Simulation summary

Task: estimate the r²SCAN+rVV10, from the elastic constants result for BaSc2ZrSe6 [R-3, no. 148].
Answer: longitudinal sound speed of a polycrystal 3.94 km/s, shear sound speed of a polycrystal 2.22 km/s and Debye temperature from the elastic constants 231 K

Q: What does r²SCAN, from the elastic constants give for La2O2Te [I4/mmm, no. 139]?
A: The longitudinal sound speed of a polycrystal is 4.31 km/s, the shear sound speed of a polycrystal is 2.35 km/s and the Debye temperature from the elastic constants is 271 K.

Task: estimate the PBE, from the elastic constants result for full-Heusler Co2MnGa.
Answer: longitudinal sound speed of a polycrystal 5.98 km/s, shear sound speed of a polycrystal 3.16 km/s and Debye temperature from the elastic constants 450 K
As measured, it has a Debye temperature of 360 K (L21 full Heusler, single crystal, calorimetric, specific heat).

Task: estimate the r²SCAN, from the elastic constants result for Si3P2 [C2/m, no. 12].
Answer: longitudinal sound speed of a polycrystal 5.70 km/s, shear sound speed of a polycrystal 3.34 km/s and Debye temperature from the elastic constants 341 K

Task: estimate the r²SCAN, from the elastic constants result for PaCoGe [F-43m, no. 216].
Answer: longitudinal sound speed of a polycrystal 4.66 km/s, shear sound speed of a polycrystal 2.35 km/s and Debye temperature from the elastic constants 287 K

Q: What does r²SCAN, from the elastic constants give for Cu2BeSiSe4 [I-4, no. 82]?
A: The longitudinal sound speed of a polycrystal is 5.01 km/s, the shear sound speed of a polycrystal is 2.76 km/s and the Debye temperature from the elastic constants is 336 K.

Q: What does r²SCAN, from the elastic constants give for Cs2RbBiF6 [Fm-3m]?
A: The longitudinal sound speed of a polycrystal is 2.82 km/s, the shear sound speed of a polycrystal is 1.19 km/s and the Debye temperature from the elastic constants is 93 K.